r²SCAN predicts that Sc8P3Te4Se in R-3m has a ρλ figure of merit along the worst transport axis of 60.5 ×10⁻¹⁶ Ω m².

r2SCAN+SOC gives SrNi2Ge2 in I4/mmm, tetragonal a D(E) averaged from about 0.4 eV below to about 0.4 eV above EF of 0.625 states/eV per atom.

r2SCAN+U+rVV10 predicts that MnCl4 in P2/c, monoclinic has a density-of-states mass of conduction electrons of 4.0 m_0, a 300 K effective density of conduction-band states NC of 2e+20 per cm³, an energy separation to the next conduction band of the same spin of 0.00 eV, an absolute energy difference between the majority- and minority-spin conduction band edges of 1.82 eV, a mh* of 3.1 m_0 and a valence-band density-of-states effective mass of 3.4 m_0.

r²SCAN gives the (101) BaB5O4 surface in Pmn2_1, orthorhombic (remark: may be polar) a γ_surf of 1.57 J/m2.

r²SCAN predicts that Ba2Au7Zn in P-4m2, tetragonal has a nearest-neighbour spacing d(Au–Au) of 2.67 Å, a minimum Au–Zn interatomic distance of 2.70 Å and a minimum Ba–Au interatomic distance of 3.50 Å.

r2SCAN+rVV10 predicts that TlPdPaSe3 in Cmcm, orthorhombic has a 6s orbital population per Tl atom (occupied states) of 1.9, a band center ε_6s − E_VBM of occupied Tl states of -4.89 eV, a 6p orbital population per Tl atom (occupied states) of 0.9, a 4d orbital population per Pd atom (occupied states) of 9.2, a band center ε_4d − E_VBM of occupied Pd states of -2.41 eV and a 6d orbital population per Pa atom (occupied states) of 2.8.

r²SCAN predicts that a dilute Al solute in V3Se4 in C2/m (remark: it replaces V) has a solution energy E_sol at solute saturation of 0.28 eV and a ΔV of 3.5 Å³ per solute atom.

r²SCAN predicts that CoCu14In in Amm2 has a magnetic moment of 0.00 μB per atom.

r²SCAN gives 193Ir Mössbauer spectroscopy of Na3IrO4 in Cmmm, orthorhombic an Ir isomer shift relative to Ir metal of -0.04 mm/s.

r²SCAN gives Sc5TiCu4 in P4/mmm a bulk modulus B of 87 GPa.

PBE+D3 predicts that NASICON-type RbTi2(PO4)3 has a formation enthalpy of -2.58 eV/atom.

r²SCAN predicts that NbFeCoZn in F-43m has a Weiss temperature θW of -562 K.

r2SCAN+rVV10 gives HgGe4Br8 in C2/m, monoclinic an atomic volume of 31.1 Å3/atom.

r²SCAN gives SrAgAl in Pnma, orthorhombic a formation enthalpy of -0.27 eV/atom.

r2SCAN+rVV10 gives GeSiSe3 in P-31m, trigonal (at 300 kelvin) (remark: metallic, and in good metals electrons carry most of the heat; the lattice part leaves out scattering by electrons, so may be too high) an a-axis κph within one 100 nm crystallite of 2.5 W/m·K, an intragranular κ_lat along the b axis (grain size 100 nm) of 2.5 W/m·K and a c-axis lattice thermal conductivity of a single 100 nm grain of 0.61 W/m·K.

r2SCAN+U gives Fe3V2Sb(PO4)6 in R3, rhombohedral an energy above hull (E_hull) of 65 meV atom⁻¹, a ρ_calc of 3.61 g/cm³ and a SOC-corrected formation energy of -2.245 eV/atom.

r²SCAN gives TaP in I4_1md, tetragonal a minimum Ta–P interatomic distance of 2.52 Å.

r2SCAN+D3(BJ) predicts that Ga5As2Sb3 in R3m (-0.75% biaxial strain in the (0001) plane) has a D(E) averaged from about 0.2 eV below to about 0.2 eV above EF of 0.021 states/eV per atom.

r2SCAN+U predicts that Ra3MnSn2O9 in P-3m1, trigonal has a mean Bader basin volume V_Bader of Ra of 23.1 Å3, a mean Bader basin volume V_Bader of Mn of 7.2 Å3, a mean Bader basin volume V_Bader of Sn of 9.9 Å3 and a mean Bader basin volume V_Bader of O of 12.5 Å3.

LDA gives MgHg4SeTe4 in Imm2, orthorhombic (remark: doubtful: it includes the strain energy of another functional's geometry) a formation enthalpy of -0.30 eV/atom.

Measurements on unstrained Ag3PS4 (Pmn21) find a band gap of 2.43 eV (powder, diffuse reflectance). evGW@r2SCAN gives Ag3PS4 in I-42m (-1% biaxial strain in the (001) plane) a calculated Eg^dir of 2.744 eV.

r²SCAN gives Sc6TeO12 in R-3 an electron effective mass m* of 1.77 m_0.

r2SCAN+rVV10 gives Ba6Bi2PN in P21/c a 5p orbital population per Ba atom (occupied states) of 6.0, a band center ε_5p − E_VBM of occupied Ba states of -13.44 eV, a 6s orbital population per Bi atom (occupied states) of 1.8, a band center ε_6s − E_VBM of occupied Bi states of -9.70 eV, a 6p orbital population per Bi atom (occupied states) of 4.8 and a band center ε_6p − E_VBM of occupied Bi states of -1.19 eV.

HSE gives Mo2Cr3C2 in C2/m, monoclinic (under uniaxial strain of -1.2% in the [100] direction) (remark: doubtful: the average over energy may be far from the value at the Fermi level itself, and can even change the other way) a D(E) averaged from about 0.2 eV below to about 0.2 eV above EF of 0.483 states/eV per atom.